Crystal, Space group, Case, Theory, Remark, Result, observed
gamma′-tetracobalt nitride, -, +2% [001] uniaxial strain, MS-PBEl, -, N(E) within ~0.2 eV of EF 0.930 states/eV per atom; spin polarization near the Fermi level -75.75 %; max. atomic spin moment ms 2.042 μB, "Co4N (Pm-3m): ordered moment = 1.48 μB (film, for Co, 300 K, XMCD)"
Ti4IrAu, P4/mmm, -, PBEsol+SOC, "doubtful: the average over energy may be far from the value at the Fermi level itself, and can even change the other way", N(E) within ~0.2 eV of EF 0.516 states/eV per atom, -
Co2Ag3, R-3m, -, r2SCAN+rVV10, -, N(E) within ~0.2 eV of EF 0.517 states/eV per atom; spin polarization near the Fermi level -51.66 %; max. atomic spin moment ms 2.047 μB, -
CoAg, R-3m, at 8 GPa, PBEsol+SOC, -, N(E) within ~0.2 eV of EF 1.133 states/eV per atom; max. atomic spin moment ms 1.690 μB; maximum absolute m_orb over all atomic sites 0.084 μB, -
Nb5V, Cmmm, -, HSE06, -, N(E) within ~0.2 eV of EF 1.117 states/eV per atom, -
TaPtSe3Te, Cm, "2D sheet, 1 layer thick", r2SCAN+D3(BJ), -, N(E) within ~0.2 eV of EF 0.607 states/eV per atom, -
Sc2HfInC, P4/mmm, +1% [110] uniaxial strain, r²SCAN, -, N(E) within ~0.2 eV of EF 0.394 states/eV per atom; ΔE vs. the undeformed cell 1.209 meV/atom; stress along the uniaxial loading direction (positive for tension) 2.068 GPa, -
Co4Pd, I4/mmm, +1.5% (100) biaxial strain, PBEsol, -, N(E) within ~0.2 eV of EF 1.111 states/eV per atom; spin polarization near the Fermi level -71.58 %; max. atomic spin moment ms 1.831 μB; ΔE vs. the undeformed cell 6.740 meV/atom; average in-plane stress (tensile positive) 6.089 GPa, -